Computed values

Within r2SCAN meta-GGA, CsNaO$_{8}$Os$_{2}$ (P-3m1, #164) is found to have a quadrupole coupling size (Na) of 0.430 MHz and a highest NQR line (Na) of 0.220 MHz.
CaGeVO5 (C2/c) was studied in r2SCAN+U, where its nearest neighbours (Ge–O) equals 1.75 Å, its nearest neighbours (V–O) equals 1.83 Å and its nearest neighbours (Ca–O) equals 2.38 Å.
Ti3AsTe3 (P63/m) was studied in r2SCAN+rVV10, where its calculated band gap equals 0.00 eV.
Within r2SCAN+U+rVV10, C$_{6}$H$_{12}$MnO$_{14}$P$_{2}$ (P-1, #2) is found to have a magnetisation of 0.18 T.
Pd$_{3}$Pt (P-6m2, #187) was studied in DFT (PBEsol), where its volume equals 14.7 Å³/atom.
AlInZr (I4$_{1}$/amd, #141) was studied in r2SCAN meta-GGA, where its states at the Fermi level per eV per atom of its element (Zr 4d) equals 0.52, its states at the Fermi level per eV per atom of its element (In 5s) equals 0.007, its states at the Fermi level per eV per atom of its element (In 5p) equals 0.087 and its states at the Fermi level per eV per atom of its element (Al 3p) equals 0.10.
FeNbSi (Pnma, #62) was studied in r2SCAN meta-GGA, where its resistivity times mean free path along worst axis equals 21.8 ×10⁻¹⁶ Ω m².
C$_{16}$H$_{13}$Cl$_{2}$FN$_{2}$OS (P-1, #2) was studied in r2SCAN+rVV10, where its formation energy equals -0.12 eV/atom.
PtS2 (Fd-3m) was studied in r2SCAN meta-GGA, where its volume equals 20.8 Å³/atom. In the lab, PtS2 (P-3m1) shows a volume of 18.26 Å³/atom (diffraction).
LiBe2AlS4 (I-4) (temperature: 300) was studied in Boltzmann equation in PET-MAD, on a structure that the potential relaxed and DFT didn't, where its share of the lattice thermal conductivity that is tunnelling between modes at 300 K by the Boltzmann equation in a learned potential equals 0.25 %, its share of the heat-carrying phonons' scattering that is by four-phonon collisions at 300 K by the Boltzmann equation in a learned potential equals 6.0 %, its free path beyond which half of the heat is carried at 300 K by the Boltzmann equation in a learned potential equals 131.4 nm, its lattice thermal conductivity along a at 300 K by the Boltzmann equation in a learned potential equals 39.73 W/(m K), its lattice thermal conductivity along b at 300 K by the Boltzmann equation in a learned potential equals 39.73 W/(m K) and its lattice thermal conductivity along c at 300 K by the Boltzmann equation in a learned potential equals 33.59 W/(m K).
AgZn$_{4}$ (C2/m, #12) was studied in DFT (PBEsol), where its density of states within about 0.4 eV of the Fermi level equals 0.280 states/eV per atom.
Within r2SCAN meta-GGA, SmOs2B2 (Fddd) (remark: 4f levels left out) is found to have a calculated band gap of 0.00 eV.
Np$_{2}$PuS$_{6}$ (Immm, #71) was studied in r2SCAN meta-GGA, where its electron density of states mass equals 7.0 m_e, its effective density of conduction states at 300 K equals 4.6e+20 per cm³, its distance to the next conduction band of its spin equals 0.04 eV, its distance to the conduction bottom of the other spin equals 1.26 eV, its hole mass equals 1.3 m_e and its hole density of states mass equals 1.2 m_e.
Within Boltzmann equation in r2SCAN, F$_{8}$Hg$_{2}$Sr (I-4, #82) (temperature: 300) is found to have a mean width of the phonons, as a share of their frequency, at 300 K by the Boltzmann equation in r2SCAN of 7.81 % and a share of the lattice thermal conductivity that is tunnelling between modes at 300 K by the Boltzmann equation in r2SCAN of 59.69 %.
Within r2SCAN+U, CrO$_{6}$ReSr$_{2}$ (Fm-3m, #225) is found to have a colour CIELAB (L*) of 50, a colour CIELAB (a*) of 2, a colour CIELAB (b*) of -16 and a colour CIELAB (C*) of 16.
Within r2SCAN+rVV10 and r2SCAN, MgSe$_{2}$Zn (Pmn2$_{1}$, #31) is found to have an elastic constant (C44) of 19.0 GPa, an elastic constant (C55) of 19.1 GPa and an elastic constant (C66) of 19.4 GPa.